Computed values

| crystal | space group | system | experiment | theory | remark | highest zone-center phonon [cm⁻¹] |
|---|---|---|---|---|---|---|
| rock-salt CdS | Fm-3m | +1.5% uniaxial strain along [001] | CdS (F-43m): highest zone-centre phonon = 246 cm⁻¹ (film, 4.1 nm, 100 K, in situ resonant Raman) | DFT (PBEsol) | without LO-TO splitting | 152 |
| NiAs-type AlAs | P63/mmc | +2.4% biaxial strain in the (0001) plane, other dimensions held | unstrained AlAs (zinc blende, F-43m): highest zone-centre phonon = 363 cm⁻¹ (Raman) | hybrid DFT (HSE06) | without LO-TO splitting | 403 |
| Mg4CdZnS6 | P2/m | - | - | DFT (PBEsol) | without LO-TO splitting | 372 |
| Mo2GeSn | R-3m | - | - | HISS | without LO-TO splitting | 353 |
| ε-Cu3Sn | Pmmn | -0.8% biaxial strain in the (001) plane | - | DFT (r2SCAN) | without LO-TO splitting | 226 |
| scheelite-type BaWO4 | - | - | highest zone-centre phonon = 926 cm⁻¹ (scheelite, single crystal, 300 K, Raman scattering) | revTPSS | without LO-TO splitting | 920 |
| In3AlP3As | Amm2 | +1.2% biaxial strain in the (010) plane | - | r²SCAN+D3(BJ)-ATM | without LO-TO splitting | 400 |
| Ba2PtGa | R3m | - | - | hybrid DFT (HSE06) | without LO-TO splitting | 161 |
| Sc3Ru2Ni | Cmmm | - | - | DFT (PBEsol) | without LO-TO splitting | 272 |
| In3Al2SbS6 | C2/m | - | - | DFT (r2SCAN) | without LO-TO splitting | 338 |
| Fe4Ni5 | I4/mmm | - | - | MACE-MPA-0 (machine-learned potential) | without LO-TO splitting | 253 |
| Rb2CdSnBr6 | R3 | - | - | DFT (PBEsol) | without LO-TO splitting | 162 |